Computed values

## Cl$_{5}$ORbW (space group P1, No. 1)
r²SCAN+rVV10 results
volumetric mass density: 3.81 g/cm3
energy relative to competing phases: 10 meV atom⁻¹
cohesive energy of the solid: 3.97 eV/atom

## KNaS (potassium sodium sulfide) (space group Pnma, No. 62)
DFT-r2SCAN results
volumetric mass density: 2.09 g/cm3
energy relative to competing phases: -27 meV atom⁻¹
cohesive energy of the solid: 2.92 eV/atom

## RbPbSb (rubidium lead antimonide) (space group P6$_{3}$mc, No. 186)
r²SCAN+rVV10 results
volumetric mass density: 5.78 g/cm3
energy relative to competing phases: -34 meV atom⁻¹
cohesive energy of the solid: 2.66 eV/atom

## Cs$_{2}$MnF$_{5}$ (cesium manganese fluoride) (space group Cmc2$_{1}$, No. 36)
PBE+U results
volumetric mass density: 3.66 g/cm3

## V$_{5}$OsSi$_{2}$ (vanadium osmium silicide) (space group P$\bar{4}$m2, No. 115)
DFT-r2SCAN results
volumetric mass density: 8.16 g/cm3
energy relative to competing phases: -61 meV atom⁻¹
cohesive energy of the solid: 5.72 eV/atom
density of states at the Fermi energy: 0.46 per eV per atom

## Li$_{3}$Ga$_{2}$ intermetallic (space group R$\bar{3}$m, No. 166)
DFT-PBEsol results
volumetric mass density: 3.635 g/cm3
avg. NN distance r$_{NN}$: 2.638 Å
unit-cell parameter a: 4.306 Å
lattice parameter c: 13.68 Å
average nearest-neighbor distance at the 14-coordinate Ga site: 2.840 Å
measured: a = 4.367, c = 13.896 Å (diffraction)

## hafnium oxide (HfO$_{2}$) (space group P4$_{2}$/m, No. 84)
DFT-r2SCAN results
volumetric mass density: 5.94 g/cm3
energy relative to competing phases: 200 meV atom⁻¹
cohesive energy of the solid: 7.62 eV/atom
measured: HfO2 (monoclinic, P21/c): cohesive energy = 7.81 eV per atom (atomization enthalpy at 298 K, thermochemical cycle); HfO2 (phase not stated): density = 10 g/cm³

## RhIrO$_{4}$ (rhodium iridium oxide) (space group Cmmm, No. 65)
DFT-r2SCAN results
volumetric mass density: 9.47 g/cm3
energy relative to competing phases: -8 meV atom⁻¹
cohesive energy of the solid: 4.97 eV/atom
density of states at the Fermi energy: 0.43 per eV per atom

## Fe$_{3}$Sc$_{3}$Ga$_{2}$Se$_{12}$ (iron scandium gallium selenide) (space group P6$_{3}$, No. 173)
DFT-r2SCAN results
volumetric mass density: 4.62 g/cm3
cohesive energy of the solid: 4.08 eV/atom
density of states at the Fermi energy: 0.326 per eV per atom

## Mn2O3 (space group Fdd2)
r²SCAN+rVV10 results
volumetric mass density: 5.38 g/cm3
energy relative to competing phases: 57 meV atom⁻¹
cohesive energy of the solid: 5.16 eV/atom
measured: Mn2O3 (Ia-3): density = 4.81 g/cm³ (given as specific gravity), cohesive energy = 2267.9 kJ/mol, or 4.701 eV per atom (298.15 K, atomisation enthalpy at 298 K)

## CaCuAs$_{2}$ (calcium copper arsenide) (space group P4/nmm, No. 129)
DFT-r2SCAN results
volumetric mass density: 5.34 g/cm3
energy relative to competing phases: 49 meV atom⁻¹
cohesive energy of the solid: 3.59 eV/atom
density of states at the Fermi energy: 0.56 per eV per atom

## Na2AcCmPo4 (space group P2/m)
DFT-r2SCAN results
volumetric mass density: 7.51 g/cm3
energy relative to competing phases: 9 meV atom⁻¹
cohesive energy of the solid: 3.59 eV/atom

## orthorhombic calcium titanate
DFT-r2SCAN results
volumetric mass density: 4.05 g/cm3
cohesive energy of the solid: 6.51 eV/atom
measured: density = 4020 kg/m³ (perovskite)

## Zr6FeIn2 (space group P-62m)
DFT-PBE results
volumetric mass density: 7.10 g/cm3
energy relative to competing phases: 24 meV atom⁻¹
cohesive energy of the solid: 5.43 eV/atom
density of states at the Fermi energy: 1.41 per eV per atom

## Ca$_{2}$PtO$_{4}$ (calcium platinum oxide) (space group Pbam, No. 55)
DFT-r2SCAN results
volumetric mass density: 6.42 g/cm3
energy relative to competing phases: -8 meV atom⁻¹
cohesive energy of the solid: 5.24 eV/atom

## C15 Ni$_{2}$Pu
DFT-PBE results
volumetric mass density: 13.24 g/cm3
energy relative to competing phases: -72 meV atom⁻¹
cohesive energy of the solid: 4.57 eV/atom
density of states at the Fermi energy: 2.48 per eV per atom
measured: density = 13.1 g/cm³ (Cu2Mg type, X-ray)

## K$_{2}$Nb$_{2}$WO$_{9}$ (potassium niobium tungsten oxide) (space group P3m1, No. 156)
DFT-r2SCAN results
volumetric mass density: 5.27 g/cm3
energy relative to competing phases: 30 meV atom⁻¹
cohesive energy of the solid: 6.07 eV/atom

## Na$_{4}$Pd$_{9}$Sn$_{3}$ intermetallic (space group Pm$\bar{3}$m, No. 221)
DFT-r2SCAN results
volumetric mass density: 8.41 g/cm3
cohesive energy of the solid: 3.50 eV/atom
density of states at the Fermi energy: 0.38 per eV per atom

## MgCN2 (space group P63/mmc)
DFT-r2SCAN results
volumetric mass density: 2.46 g/cm3
energy relative to competing phases: -316 meV atom⁻¹
cohesive energy of the solid: 5.48 eV/atom

## NaRuSn$_{4}$ intermetallic (space group I4/mcm, No. 140)
DFT-r2SCAN results
volumetric mass density: 7.24 g/cm3
cohesive energy of the solid: 3.51 eV/atom
density of states at the Fermi energy: 0.37 per eV per atom

## LaCu$_{2}$Ge$_{2}$ (lanthanum copper germanide) (space group I4/mmm, No. 139)
r²SCAN+rVV10 results
volumetric mass density: 7.65 g/cm3
energy relative to competing phases: -58 meV atom⁻¹
cohesive energy of the solid: 4.74 eV/atom
density of states at the Fermi energy: 0.28 per eV per atom

## PbCdSe$_{2}$ (lead cadmium selenide) (space group P6$_{3}$mc, No. 186), spin-restricted
r²SCAN+rVV10 results
volumetric mass density: 6.76 g/cm3
cohesive energy of the solid: 3.11 eV/atom

## perovskite sodium magnesium hydride
DFT-PBE results
volumetric mass density: 1.49 g/cm3
cohesive energy of the solid: 2.09 eV/atom

## Li$_{2}$IrSi (lithium iridium silicide) (space group F$\bar{4}$3m, No. 216)
DFT-HSE06 results
volumetric mass density: 8.10 g/cm3

## GeO$_{4}$Si (space group P3$_{1}$21, No. 152)
DFT-PBE results
volumetric mass density: 3.31 g/cm3
energy relative to competing phases: 23 meV atom⁻¹
cohesive energy of the solid: 5.63 eV/atom

## tetragonal DyIr2Si (space group I4_1/amd)
DFT-PBE results
volumetric mass density: 13.23 g/cm3
energy relative to competing phases: -38 meV atom⁻¹
density of states at the Fermi energy: 0.36 per eV per atom

## Lu$_{3}$Sc$_{3}$Ru$_{2}$ intermetallic (space group C2, No. 5)
DFT-r2SCAN results
volumetric mass density: 8.03 g/cm3
energy relative to competing phases: 36 meV atom⁻¹
cohesive energy of the solid: 5.05 eV/atom
density of states at the Fermi energy: 0.76 per eV per atom

## Ba$_{2}$Br$_{2}$Cu$_{3}$O$_{4}$ (space group I4/mmm, No. 139)
DFT-r2SCAN results
volumetric mass density: 5.03 g/cm3
cohesive energy of the solid: 4.37 eV/atom
density of states at the Fermi energy: 0.12 per eV per atom

## Pr$_{4}$Al$_{3}$Si$_{5}$ (praseodymium aluminum silicide) (space group Pmm2, No. 25)
DFT-r2SCAN results
volumetric mass density: 4.97 g/cm3
energy relative to competing phases: 4 meV atom⁻¹
density of states at the Fermi energy: 0.27 per eV per atom

## KY5Ag4O10 (space group R-3m)
DFT-r2SCAN results
volumetric mass density: 5.45 g/cm3
cohesive energy of the solid: 5.65 eV/atom

## Ba2BiInSe5 (space group Cmc21)
DFT-PBE results
volumetric mass density: 5.82 g/cm3
energy relative to competing phases: -24 meV atom⁻¹
cohesive energy of the solid: 3.65 eV/atom
measured: density = 6.049 g/cm³ (single crystal, 293 K, X-ray density, single-crystal X-ray diffraction)

## CoO$_{6}$Se$_{2}$Zn (space group C2, No. 5)
DFT-r2SCAN results
volumetric mass density: 3.85 g/cm3
energy relative to competing phases: 56 meV atom⁻¹
cohesive energy of the solid: 3.87 eV/atom